[mBEEF] YB6 (Pm-3m, no. 221), uniaxial [111] strain of +3%: theoretical bandgap energy = 0.00 eV
[LDA] SrRhZnIn (R3m, no. 160), gold at the rhodium position, site fraction 1/8 (remark: doubtful: it includes the strain energy of another functional's geometry): substitution energy = -0.29 eV
[r2SCAN] SrPd(SO4)2 (R-3, no. 148): first-neighbor distance r(S–O) = 1.48 Å, first-neighbor distance r(Pd–O) = 2.24 Å, first-neighbor distance r(Sr–O) = 2.80 Å
[r²SCAN+U, by a search for non-collinear orders] Fe7O8 (P-1): total magnetization from a noncollinear calculation = 0.00 μB per formula unit
[r2SCAN] Ga2Se3 (R-3c, no. 167): rigidity modulus = 19.1 GPa, Young's modulus = 53 GPa; vs experiment: Ga2Se3 (F-43m): Young's modulus 60.5 GPa (Berkovich nanoindentation)
[r2SCAN] SrMg2Zn2 (I4/mmm, no. 139): B0 = 40 GPa
[r2SCAN] chalcopyrite BeSiAs2: maximum longitudinal piezoelectric stress coefficient = 0.20 C/m2, max. longitudinal piezo coefficient d = 1.3 pC/N, largest piezoelectric shear constant d = 2.3 pC/N, absolute value of the hydrostatic piezoelectric modulus dh = 0.0 pC/N, highest longitudinal piezoelectric coefficient g = 13.9 mV m/N, max. thickness-mode k² = 0.2 %
[r2SCAN] YGaSi (Imma, no. 74): optical dielectric constant (real part, 633 nm) = 1.2, imaginary part of the dielectric constant at a wavelength of 633 nm = 20